{"compound": "KNdP4O12", "space_group": "C2/c", "method": "DFT-r2SCAN", "K/G": 1.15, "longitudinal acoustic velocity [km/s]": 4.48, "shear wave velocity [km/s]": 2.85, "mean sound velocity vm [km/s]": 3.13, "Debye temperature θD [K]": 390, "κL,min [W/mK]": 0.99}
{"compound": "Y4AuAsTe2", "space_group": "P2/m", "method": "r2SCAN+rVV10", "remark": "metallic, and in good metals electrons carry most of the heat", "K/G": 2.17, "longitudinal acoustic velocity [km/s]": 4.07, "shear wave velocity [km/s]": 2.17, "mean sound velocity vm [km/s]": 2.43, "Debye temperature θD [K]": 241, "κL,min [W/mK]": 0.52}
{"compound": "intermetallic Ba₃Zn₂In₄", "space_group": "No. 12", "method": "DFT-r2SCAN", "remark": "metallic, and in good metals electrons carry most of the heat", "K/G": 1.40, "longitudinal acoustic velocity [km/s]": 3.28, "shear wave velocity [km/s]": 1.98, "mean sound velocity vm [km/s]": 2.19, "Debye temperature θD [K]": 207, "κL,min [W/mK]": 0.41}
{"compound": "intermetallic SrSc₂In₃", "space_group": "No. 123", "method": "DFT-r2SCAN", "remark": "metallic, and in good metals electrons carry most of the heat", "K/G": 2.07, "longitudinal acoustic velocity [km/s]": 3.91, "shear wave velocity [km/s]": 2.12, "mean sound velocity vm [km/s]": 2.36, "Debye temperature θD [K]": 239, "κL,min [W/mK]": 0.52}
{"compound": "Sr₂PtTeO₆", "space_group": "No. 12", "method": "DFT-r2SCAN", "K/G": 2.66, "longitudinal acoustic velocity [km/s]": 5.19, "shear wave velocity [km/s]": 2.60, "mean sound velocity vm [km/s]": 2.92, "Debye temperature θD [K]": 361, "κL,min [W/mK]": 1.0}
{"compound": "barium neodymium gallium oxide (BaNdGaO₄)", "space_group": "No. 19", "method": "DFT-r2SCAN", "K/G": 2.00, "longitudinal acoustic velocity [km/s]": 5.25, "shear wave velocity [km/s]": 2.88, "mean sound velocity vm [km/s]": 3.21, "Debye temperature θD [K]": 389, "κL,min [W/mK]": 1.0}
{"compound": "rhombohedral K2Sn2O3", "space_group": "R-3m", "method": "DFT-r2SCAN", "K/G": 1.35, "longitudinal acoustic velocity [km/s]": 4.02, "shear wave velocity [km/s]": 2.45, "mean sound velocity vm [km/s]": 2.71, "Debye temperature θD [K]": 291, "κL,min [W/mK]": 0.65}
{"compound": "Ca(OH)₂-II", "method": "DFT-r2SCAN", "K/G": 1.58, "longitudinal acoustic velocity [km/s]": 6.33, "shear wave velocity [km/s]": 3.71, "mean sound velocity vm [km/s]": 4.11, "Debye temperature θD [K]": 579, "κL,min [W/mK]": 1.7, "experimental value": "Ca(OH)2 (P-3m1): longitudinal speed of sound 5.2 km/s (single crystal, Brillouin scattering), transverse speed of sound 3.05 km/s (single crystal, Brillouin scattering)"}
{"compound": "yttrium iron oxide (Y₂FeO₅)", "space_group": "No. 62", "method": "r2SCAN+U", "K/G": 2.38, "longitudinal acoustic velocity [km/s]": 6.88, "shear wave velocity [km/s]": 3.57, "mean sound velocity vm [km/s]": 4.00, "Debye temperature θD [K]": 503, "κL,min [W/mK]": 1.4}
{"compound": "Mg₃Sn(CO₃)₄", "space_group": "No. 155", "method": "DFT-r2SCAN", "K/G": 2.36, "longitudinal acoustic velocity [km/s]": 6.95, "shear wave velocity [km/s]": 3.62, "mean sound velocity vm [km/s]": 4.05, "Debye temperature θD [K]": 552, "κL,min [W/mK]": 1.7}
{"compound": "DyCoSi", "space_group": "Pnma", "method": "DFT-r2SCAN", "remark": "metallic, and in good metals electrons carry most of the heat", "K/G": 1.55, "longitudinal acoustic velocity [km/s]": 4.62, "shear wave velocity [km/s]": 2.72, "mean sound velocity vm [km/s]": 3.02, "Debye temperature θD [K]": 353, "κL,min [W/mK]": 0.86}
{"compound": "strontium copper scandium sulfide (SrCuScS₃)", "space_group": "No. 63", "method": "DFT-r2SCAN", "K/G": 1.96, "longitudinal acoustic velocity [km/s]": 5.28, "shear wave velocity [km/s]": 2.91, "mean sound velocity vm [km/s]": 3.24, "Debye temperature θD [K]": 355, "κL,min [W/mK]": 0.84}
{"compound": "ScHf₃C₂Se₂", "space_group": "No. 156", "method": "DFT-r2SCAN", "remark": "metallic, and in good metals electrons carry most of the heat", "K/G": 1.34, "longitudinal acoustic velocity [km/s]": 5.60, "shear wave velocity [km/s]": 3.43, "mean sound velocity vm [km/s]": 3.78, "Debye temperature θD [K]": 447, "κL,min [W/mK]": 1.1}
{"compound": "hafnium copper antimonide (Hf₅CuSb₃)", "space_group": "No. 193", "method": "DFT-r2SCAN", "remark": "metallic, and in good metals electrons carry most of the heat", "K/G": 1.81, "longitudinal acoustic velocity [km/s]": 4.35, "shear wave velocity [km/s]": 2.45, "mean sound velocity vm [km/s]": 2.73, "Debye temperature θD [K]": 299, "κL,min [W/mK]": 0.70}
{"compound": "zinc beryllium selenide (ZnBeSe₂)", "space_group": "No. 122", "method": "DFT-r2SCAN", "K/G": 1.74, "longitudinal acoustic velocity [km/s]": 5.11, "shear wave velocity [km/s]": 2.91, "mean sound velocity vm [km/s]": 3.24, "Debye temperature θD [K]": 356, "κL,min [W/mK]": 0.83}
{"compound": "intermetallic VFeRhPt", "space_group": "No. 47", "method": "DFT-r2SCAN", "remark": "metallic, and in good metals electrons carry most of the heat", "K/G": 1.74, "longitudinal acoustic velocity [km/s]": 5.58, "shear wave velocity [km/s]": 3.18, "mean sound velocity vm [km/s]": 3.53, "Debye temperature θD [K]": 440, "κL,min [W/mK]": 1.2}
{"compound": "terbium manganese boride (TbMnB₄)", "space_group": "No. 55", "method": "DFT-r2SCAN", "remark": "metallic, and in good metals electrons carry most of the heat", "K/G": 0.99, "longitudinal acoustic velocity [km/s]": 7.85, "shear wave velocity [km/s]": 5.15, "mean sound velocity vm [km/s]": 5.64, "Debye temperature θD [K]": 785, "κL,min [W/mK]": 2.2}
{"compound": "Ti5MoMn6", "space_group": "Immm", "method": "DFT-r2SCAN", "remark": "metallic, and in good metals electrons carry most of the heat", "K/G": 2.37, "longitudinal acoustic velocity [km/s]": 5.61, "shear wave velocity [km/s]": 2.91, "mean sound velocity vm [km/s]": 3.26, "Debye temperature θD [K]": 409, "κL,min [W/mK]": 1.1}
{"compound": "cesium neodymium oxide (CsNdO₂)", "space_group": "No. 194", "method": "DFT-r2SCAN", "K/G": 2.08, "longitudinal acoustic velocity [km/s]": 4.45, "shear wave velocity [km/s]": 2.41, "mean sound velocity vm [km/s]": 2.69, "Debye temperature θD [K]": 293, "κL,min [W/mK]": 0.69}
{"compound": "KTi(SO4)2·H2O", "space_group": "P21/m", "method": "r2SCAN+U", "K/G": 1.63, "longitudinal acoustic velocity [km/s]": 5.13, "shear wave velocity [km/s]": 2.98, "mean sound velocity vm [km/s]": 3.31, "Debye temperature θD [K]": 430, "κL,min [W/mK]": 1.2}
{"compound": "Y3Ga7Al2", "space_group": "Cmmm", "method": "DFT-r2SCAN", "remark": "metallic, and in good metals electrons carry most of the heat", "K/G": 1.69, "longitudinal acoustic velocity [km/s]": 4.91, "shear wave velocity [km/s]": 2.82, "mean sound velocity vm [km/s]": 3.13, "Debye temperature θD [K]": 346, "κL,min [W/mK]": 0.81}
{"compound": "Nd2MgTiO6", "space_group": "P21/c", "method": "DFT-r2SCAN", "K/G": 1.80, "longitudinal acoustic velocity [km/s]": 6.75, "shear wave velocity [km/s]": 3.81, "mean sound velocity vm [km/s]": 4.24, "Debye temperature θD [K]": 553, "κL,min [W/mK]": 1.5}
{"compound": "intermetallic VWCo₆", "space_group": "No. 187", "method": "DFT-r2SCAN", "remark": "metallic, and in good metals electrons carry most of the heat", "K/G": 1.82, "longitudinal acoustic velocity [km/s]": 6.37, "shear wave velocity [km/s]": 3.59, "mean sound velocity vm [km/s]": 3.99, "Debye temperature θD [K]": 533, "κL,min [W/mK]": 1.5}
{"compound": "intermetallic Li₂AgBi", "space_group": "No. 216", "method": "DFT-r2SCAN", "remark": "metallic, and in good metals electrons carry most of the heat", "K/G": 2.50, "longitudinal acoustic velocity [km/s]": 3.11, "shear wave velocity [km/s]": 1.59, "mean sound velocity vm [km/s]": 1.78, "Debye temperature θD [K]": 196, "κL,min [W/mK]": 0.48}
{"compound": "intermetallic Y₂MgAu₃", "space_group": "No. 164", "method": "DFT-r2SCAN", "remark": "metallic, and in good metals electrons carry most of the heat", "K/G": 4.42, "longitudinal acoustic velocity [km/s]": 3.36, "shear wave velocity [km/s]": 1.40, "mean sound velocity vm [km/s]": 1.58, "Debye temperature θD [K]": 170, "κL,min [W/mK]": 0.44}
{"compound": "NiIr3O6", "space_group": "P2/m", "method": "r2SCAN+U", "remark": "metallic, and in good metals electrons carry most of the heat", "K/G": 2.68, "longitudinal acoustic velocity [km/s]": 5.64, "shear wave velocity [km/s]": 2.81, "mean sound velocity vm [km/s]": 3.16, "Debye temperature θD [K]": 423, "κL,min [W/mK]": 1.3}
{"compound": "intermetallic CaPdPt", "space_group": "No. 74", "method": "DFT-r2SCAN", "remark": "metallic, and in good metals electrons carry most of the heat", "K/G": 2.44, "longitudinal acoustic velocity [km/s]": 4.39, "shear wave velocity [km/s]": 2.26, "mean sound velocity vm [km/s]": 2.53, "Debye temperature θD [K]": 284, "κL,min [W/mK]": 0.70}
{"compound": "intermetallic RuPd₄Al₅", "space_group": "No. 123", "method": "DFT-r2SCAN", "remark": "metallic, and in good metals electrons carry most of the heat", "K/G": 2.25, "longitudinal acoustic velocity [km/s]": 6.04, "shear wave velocity [km/s]": 3.19, "mean sound velocity vm [km/s]": 3.57, "Debye temperature θD [K]": 441, "κL,min [W/mK]": 1.2}
{"compound": "intermetallic Ca₄Pt₂Cu", "space_group": "No. 166", "method": "DFT-r2SCAN", "remark": "metallic, and in good metals electrons carry most of the heat", "K/G": 2.30, "longitudinal acoustic velocity [km/s]": 3.74, "shear wave velocity [km/s]": 1.96, "mean sound velocity vm [km/s]": 2.19, "Debye temperature θD [K]": 226, "κL,min [W/mK]": 0.51}
{"compound": "InSbO₄", "space_group": "No. 109", "method": "DFT-r2SCAN", "K/G": 2.50, "longitudinal acoustic velocity [km/s]": 6.50, "shear wave velocity [km/s]": 3.32, "mean sound velocity vm [km/s]": 3.72, "Debye temperature θD [K]": 480, "κL,min [W/mK]": 1.4}
{"compound": "intermetallic Ca₂Cu₃Ga₂", "space_group": "No. 12", "method": "DFT-r2SCAN", "remark": "metallic, and in good metals electrons carry most of the heat", "K/G": 2.19, "longitudinal acoustic velocity [km/s]": 4.38, "shear wave velocity [km/s]": 2.34, "mean sound velocity vm [km/s]": 2.61, "Debye temperature θD [K]": 291, "κL,min [W/mK]": 0.71}
{"compound": "YTiSbO₆", "space_group": "No. 149", "method": "DFT-r2SCAN", "K/G": 2.16, "longitudinal acoustic velocity [km/s]": 7.07, "shear wave velocity [km/s]": 3.79, "mean sound velocity vm [km/s]": 4.23, "Debye temperature θD [K]": 542, "κL,min [W/mK]": 1.5}